Calculated properties

Task: estimate the r²SCAN result for CoPt2 [#62].
Answer: elastic constant C44 132 GPa, elastic constant C55 70.2 GPa and elastic constant C66 141 GPa

Task: estimate the r²SCAN+SOC result for La4PdAg3 [#25] (+0.75% (001) biaxial strain).
Answer: density of states within about 0.2 eV of the Fermi energy 0.898 states/eV per atom

Task: estimate the r²SCAN result for La2Pt4Al3Sn [#115].
Answer: unit-cell parameter a 4.401 angstrom and unit-cell parameter c 10.45 angstrom

Task: estimate the r²SCAN result for TlSrVO4 [#19] (T/K = 300).
Answer: lattice contribution to the thermal conductivity along a within one grain of size 100 nm 0.83 W/m-K, lattice thermal conductivity κL of an individual 100 nm crystallite along the b axis 0.85 W/m-K and c-axis κph within one 100 nm crystallite 0.73 W/m-K

Task: estimate the HSE result for C4H5BrN2S [Pca21].
Answer: calculated smallest valence-to-conduction band separation at the same k-point 3.19 eV and calculated fundamental gap including spin–orbit effects 3.08 eV

Task: estimate the r²SCAN result for Rb2InGaF6 [#225].
Answer: calculated smallest valence-to-conduction band separation at the same k-point 4.09 eV

Task: estimate the r²SCAN result for Tm5Ir3 [#193].
Answer: maximum ρλ over the transport axes 33.1 ×10⁻¹⁶ Ω m²

Q: What does GGA-PBEsol give for WPd6Zn [P4/mmm] (remark: without LO-TO splitting)?
A: The ω_max(Γ) is 230 cm^-1.

Q: What does MS1 give for 2H-NbS2 [P63/mmc]?
A: The density of states within about 0.2 eV of the Fermi energy is 0.881 states/eV per atom.

Q: What does r²SCAN with HSE06 band edges give for O vacancy in pyrochlore La2Hf2O7 [Fd-3m] (site 48f at 0.42 0.12 0.12) (remark: further charges may be stable)?
A: The number of unpaired electrons in the +2 charge state is 0.00, the number of unpaired electrons in the +1 charge state is 1 and the number of unpaired electrons in the 0 charge state is 0.00.

Experiment gives Rb2LiFeF6 (R-3m) a volume of 14.37 Å³/atom (diffraction).
Q: What does r²SCAN+U give for Rb2LiFeF6 [#225]?
A: The cell volume per atom is 14 Å³ per atom.

Task: estimate the r²SCAN+rVV10 result for CsAuS [#63] (T/K = 300).
Answer: phononic part of the thermal conductivity 1.2 W/m-K, κ_lat without phonon-isotope scattering 1.2 W/m-K, lattice thermal conductivity at a grain size of 100 nm 1.0 W/m-K, phonon thermal diffusivity 0.95 mm²/s, isochoric heat capacity per unit volume 1.22 MJ/(m³ K) and heat-capacity-weighted anharmonic phonon linewidth as a percentage of frequency 3.7

Task: estimate the HSE06 with spin–orbit coupling result for In0.25Al0.375Ga0.375As/In0.125Al0.6875Ga0.1875As0.875P0.125, (001) orientation, at the in-plane lattice constant of GaP0.5Sb0.5.
Answer: CBO (In0.125Al0.6875Ga0.1875As0.875P0.125 − In0.25Al0.375Ga0.375As) 0.203 eV, VBO (In0.25Al0.375Ga0.375As − In0.125Al0.6875Ga0.1875As0.875P0.125) 0.175 eV, calculated bandgap of In0.25Al0.375Ga0.375As 1.433 eV and calculated bandgap of In0.125Al0.6875Ga0.1875As0.875P0.125 1.811 eV

Task: estimate the r²SCAN result for Mg2Ni5GeB2 [#127].
Answer: volume-specific absorption cross-section σ_abs/V of a small sphere in H₂O (400–700 nm) 21 μm²/μm³ and volume-specific absorption cross-section σ_abs/V of a small sphere in H₂O (700–1350 nm) 6.2 μm²/μm³

Task: estimate the MACE-MPA-0 (machine-learned potential) result for Hf2In2N [R-3m].
Answer: heat of formation -0.8 eV per atom

When unstrained BaAl2B2O7 (R32) is measured, the optical gap is 6.19 eV.
Q: What does DD-PBE0 give for BaAl2B2O7 [#155] (at the lattice parameters of BaSb2B2O7)?
A: The calculated band gap is 6.0 eV.